DFT results

TaFe4Hg (#216) by MACE-MPA-0 (machine-learned potential) => isotropic aggregate VP 5.133 km s⁻¹, transverse acoustic velocity vT in polycrystalline form 2.632 km s⁻¹, elastic Debye temperature θD 366.1 K
LiCu3TiSe4 (P-43m) by PET-MAD-S 1.6 (machine-learned potential) => isotropic aggregate VP 3.858 km s⁻¹, transverse acoustic velocity vT in polycrystalline form 2.019 km s⁻¹, elastic Debye temperature θD 244.5 K
MgLaCuGa (#216) by PET-MAD-S 1.6 (machine-learned potential) => isotropic aggregate VP 3.680 km s⁻¹, transverse acoustic velocity vT in polycrystalline form 1.649 km s⁻¹, elastic Debye temperature θD 199.4 K
ordered EuS0.25Se0.5Te0.25 (#65) by DFT-PBEsol => isotropic aggregate VP 3.680 km s⁻¹, transverse acoustic velocity vT in polycrystalline form 2.220 km s⁻¹, elastic Debye temperature θD 243.0 K
Cu9Sn2Rh (#71) by DFT-PBEsol => isotropic aggregate VP 4.548 km s⁻¹, transverse acoustic velocity vT in polycrystalline form 2.034 km s⁻¹, elastic Debye temperature θD 289.1 K
YPd2 (Fd-3m) by PET-OMat-S (machine-learned potential) => isotropic aggregate VP 4.391 km s⁻¹, transverse acoustic velocity vT in polycrystalline form 2.169 km s⁻¹, elastic Debye temperature θD 271.7 K
Ba2YAuO6 (#225) by MACE-MPA-0 (machine-learned potential) => isotropic aggregate VP 5.389 km s⁻¹, transverse acoustic velocity vT in polycrystalline form 2.869 km s⁻¹, elastic Debye temperature θD 385.0 K
Nb2Cr3Mo (#166) by DFT-HSE06 => isotropic aggregate VP 6.158 km s⁻¹, transverse acoustic velocity vT in polycrystalline form 2.426 km s⁻¹, elastic Debye temperature θD 336.5 K
half-Heusler HfRhAs by DFT-PBEsol => isotropic aggregate VP 4.791 km s⁻¹, transverse acoustic velocity vT in polycrystalline form 2.367 km s⁻¹, elastic Debye temperature θD 301.6 K
SrMn2H6 (#191) by DFT-PBEsol => isotropic aggregate VP 4.982 km s⁻¹, transverse acoustic velocity vT in polycrystalline form 2.808 km s⁻¹, elastic Debye temperature θD 439.7 K
Ti4IrRh3Sb4 (#215) by DFT-PBEsol => isotropic aggregate VP 5.297 km s⁻¹, transverse acoustic velocity vT in polycrystalline form 2.684 km s⁻¹, elastic Debye temperature θD 337.4 K
MgCdSnSeS2 (#8) by DFT-PBEsol => isotropic aggregate VP 4.608 km s⁻¹, transverse acoustic velocity vT in polycrystalline form 2.440 km s⁻¹, elastic Debye temperature θD 292.9 K
MgAgAs-type LuNiSb by PET-OMAD-S (machine-learned potential) => isotropic aggregate VP 4.259 km s⁻¹, transverse acoustic velocity vT in polycrystalline form 2.341 km s⁻¹, elastic Debye temperature θD 286.8 K; vs experimental value: longitudinal speed of sound = 4.5 km/s (polycrystal, 295 K, ultrasonic pulse measurement), transverse speed of sound = 2.585 km/s (polycrystal, 295 K, ultrasonic pulse measurement)
CoIn (#221) by DFT-HSE06 (remark: doubtful) => isotropic aggregate VP 2.635 km s⁻¹, transverse acoustic velocity vT in polycrystalline form 0.773 km s⁻¹, elastic Debye temperature θD 101.0 K
FeNi2S4 (C2/m) by DFT-r2SCAN (remark: doubtful: it relaxed to a cell whose proportions differ from the given one's by over 8%) => isotropic aggregate VP 5.424 km s⁻¹, transverse acoustic velocity vT in polycrystalline form 3.027 km s⁻¹, elastic Debye temperature θD 403.0 K
Sr2MnO3 (#71) by DFT-PBEsol => isotropic aggregate VP 5.907 km s⁻¹, transverse acoustic velocity vT in polycrystalline form 3.486 km s⁻¹, elastic Debye temperature θD 474.7 K